| Crystal | Symmetry | Case | Functional | Result | measured |
|---|---|---|---|---|---|
| sodium lanthanum zirconium oxide NaLaZr2O6 | Imm2, no. 44 | - | r2SCAN | theoretical E_g^dir 4.36 eV | - |
| In2GaSeS3 | P3m1, no. 156 | isolated sheet, N = 2 layers | r2SCAN+D3(BJ) | cleavage energy E_cl 0.29 J/m² | - |
| B1 lead monotelluride | - | under biaxial strain of +0.75% in the (001) plane | GFN1-xTB (tight binding) | atomic volume 30.7 Å³/atom | unstrained PbTe (Fm-3m): volume 33.60 Å³/atom (diffraction) |
| β-MnO2 | P42/mnm | - | r2SCAN+U | bulk modulus B 250 GPa | bulk modulus 260 GPa (pyrolusite, isothermal) |
| dihafnium selenide (Hf2Se) | P6_3/mmc, no. 194 | - | PBEsol | relative temperature coefficient of the electron-phonon resistivity, d(ln ρ)/dT, at 300 K 0.35 % per K | - |
| WSi2P4 | P6_3/mmc, no. 194 | - | HSE06 | theoretical bandgap 0.76 eV | - |
| double perovskite Ba2InSbO6 | - | - | r2SCAN | theoretical Kane energy parameter of the lowest vertical band-to-band transition 0.00 eV | - |
| silver metaniobate (AgNbO3) | Pmc2_1, no. 26 | - | r2SCAN | electronic part of the relative permittivity at the r²SCAN level 6.03 | - |